Calculated properties

When Pt6Si5 [P21/m] is calculated with r²SCAN, the mean phonon frequency (Pt) is 114 cm-1 and the mean phonon frequency (Si) is 310 cm-1.
When LaCuO3 [P4/mbm] is calculated with r²SCAN, the energy of formation is -2.3 eV/atom.
We ran r2SCAN+U on bismuth ferrite [Pm] and found that its energy above hull is 9 meV/atom, its density is 7.66 g/cm³ and its formation energy with spin-orbit coupling is -1.435 eV/atom. Experiment gives BiFeO3 (R3c) a density of 8.4 g/cm³.
When Sr2Pd2In [C2/c] is calculated with r²SCAN, the elastic constant (C11) is 84.2 GPa, the elastic constant (C12) is 34.9 GPa, the elastic constant (C13) is 48.1 GPa, the elastic constant (C22) is 81.6 GPa, the elastic constant (C23) is 38.7 GPa and the elastic constant (C33) is 88.3 GPa.
When WAl5 [R32] is calculated with SOGGA, the lowest optical phonon at the zone centre (negative if imaginary) is 157.4 cm⁻¹.
We ran r²SCAN on gamma-erbium trihydride and found that its volume is 9 Å³/atom.
When Pt6AlGe [P4/mmm] is calculated with r²SCAN, the states at the Fermi level is 0.48 per eV per atom.
When the complex formed by oxygen replacing nitrogen and phosphorus replacing silicon in β-silicon nitride is calculated with HSE06, the metastable transition level above valence band (+2/+1) is 2.03 eV, the metastable transition level below conduction band (+2/+1) is 3.75 eV, the metastable transition level above valence band (+1/0) is 1.57 eV, the metastable transition level below conduction band (+1/0) is 4.21 eV, the metastable transition level above valence band (0/-1) is 4.81 eV and the metastable transition level below conduction band (0/-1) is 0.97 eV.
We ran r²SCAN on LaRhPdSnSb [P4/nmm] and found that its resistivity times mean free path along worst axis is 18.8 ×10⁻¹⁶ Ω m² and its spin polarisation of current is 5 %.
We ran r²SCAN on BaSnF6 [R-3] and found that its field gradient Vzz (F) is 10.9 ×10²¹ V/m² and its field gradient's asymmetry (F) is 0.31.
When the complex formed by silicon replacing gallium and a gallium vacancy in wurtzite gallium nitride [P6_3mc] is calculated with HSE06 (remark: another spin is within 0.1 eV), the net spin moment (charge +1) is 1 μB and the net spin moment (charge 0) is 2 μB.
When GaAl3BP5 [R3m] is calculated with PET-MAD-S 1.6 (machine-learned potential), the volume is 19 Å³/atom.
When Sc3ZnO [Cmcm] is calculated with r²SCAN, the phonon-limited resistivity at 300 K is 52 μΩ cm.
When Pd4AgZn5 [P4/mmm] is calculated with r²SCAN, the field gradient Vzz (Ag) is 3.21 ×10²¹ V/m² and the field gradient's asymmetry (Ag) is 0.00.
When corundum-type V2O3 [R-3c] is calculated with PET-OMat-S (machine-learned potential), the volume is 11 Å³/atom. In the lab, V2O3 (R-3c) shows a volume of 9.88 Å³/atom (diffraction).
When RuAsTe [P2_1/c] is calculated with r²SCAN, the highest phonon frequency is 317 cm-1, the highest longitudinal phonon frequency at gamma is 317 cm-1, the mean phonon frequency is 190 cm-1, the Debye temperature of the mean phonon frequency is 364 K, the widest phonon gap is 0 cm-1 and the zero point energy is 35.3 meV/atom.
When Nb2MnPd [P4/mmm] is calculated with r²SCAN, the interband ε2 (3 eV) is 18 and the interband ε2 (5 eV) is 11.
We ran r²SCAN on MoNi [Pmma] (shear strain of +6.75% between the [001] and [100] directions) and found that its lowest optical phonon at the zone centre (negative if imaginary) is 58.45 cm⁻¹.
When ScInCrCl6 [C2] is calculated with r2SCAN+U+rVV10, the effective density of valence states at 300 K is 3.9e+20 per cm³, the distance to the next valence band of its spin is 0.61 eV and the distance to the valence top of the other spin is 0.73 eV.
We ran r2SCAN+SOC on electrons in the conduction band of Ba2InSbS5 [Cmc2_1] and found that its Seebeck coefficient at 300 K (doping 1e+18 per cm³) is -548 μV/K, its Seebeck coefficient at 300 K (doping 1e+19 per cm³) is -353 μV/K, its Seebeck coefficient at 300 K (doping 1e+20 per cm³) is -171 μV/K and its Seebeck coefficient at 300 K (doping 1e+21 per cm³) is -37 μV/K.
When manganese replacing germanium in chalcopyrite BeGeN2 (atomic chemical potentials pinned by the products of host decomposition) is calculated with r2SCAN with HSE06 band edges, the formation energy with Fermi level in mid gap is 1.71 eV.
We ran r2SCAN+rVV10 with HSE06 band edges on tin replacing arsenic in K2AgAs3Se6 [P2_1/c] (crystallographic site 4e at (0.39, 0.17, 0.51), synthesis conditions most favoring the defect) and found that its formation energy with Fermi level at valence band top (charge +1) is 0.60 eV, its formation energy with Fermi level at valence band top (charge 0) is 0.93 eV and its formation energy with Fermi level at valence band top (charge -1) is 1.63 eV.
We ran r²SCAN on Al4B2N2As3P [P1] (15 GPa) and found that its volume is 13 Å³/atom.
We ran PBEsol on ScPt2Sn [P4/mmm] and found that its lowest optical phonon at the zone centre (negative if imaginary) is -34.42 cm⁻¹.